At the DFT-PBEsol level, rhombohedral NaZn4SnAs2 in R-3m shows a resistivity ρ at 300 K of 41.7 μΩ·cm.

According to DFT (LDA), a (100)-oriented orthorhombic IrSbS surface in Pmn21 (5.8 Å slab) has a work function Φ of 5.11 eV.

At the DFT-PBE level, tetragonal CuAlI4 in P-42c shows a crystal density of 4.19 g cm⁻³, a decomposition energy ΔE_d (compound minus competing phases) of -17 meV per atom and a cohesive energy of 2.55 eV per atom.

At the DFT-r2SCAN level, tetragonal CsBaRh4Ge4 in P4/mmm shows a crystal density of 6.96 g cm⁻³, a decomposition energy ΔE_d (compound minus competing phases) of -3 meV per atom, a cohesive energy of 4.66 eV per atom and a D(E_F) of 0.22 per eV per atom.

According to r2SCAN with independent particles and r2SCAN's gap, chalcopyrite ZnGeAs2 has a high-frequency dielectric constant ε_∞ in the independent-particle approximation of 13.90 and a polarization anisotropy of the absorption onset of 0.10 eV.

According to DFT-r2SCAN, tetragonal TbNiBC in P4/nmm has a crystal density of 8.23 g cm⁻³, a decomposition energy ΔE_d (compound minus competing phases) of -27 meV per atom and a D(E_F) of 0.17 per eV per atom.

According to r2SCAN+rVV10, wurtzite InSb (relaxed from Cmc2_1) has a volume per atom of 34.8 A^3/atom. As measured, InSb (F-43m) has a volume of 33.85 Å³/atom (diffraction).

At the r2SCAN+rVV10 level, rhombohedral Hf2NbHS6 in R3m shows a net spin moment of 0.00 μB per atom.

According to DFT-HSE06, rhombohedral Cd(NH3)I2 in R3m has a theoretical smallest direct gap of 3.40 eV.

At the DFT-r2SCAN level, orthorhombic CsRb5O3 in Amm2 shows a volume per atom of 24.7 A^3/atom.

According to r2SCAN+rVV10, orthorhombic AgAu2I3 in Cmc21 has a theoretical band gap of 1.45 eV.

According to r2SCAN+D4, triclinic C4S4F6 in P-1 has a crystal density of 2.14 g cm⁻³.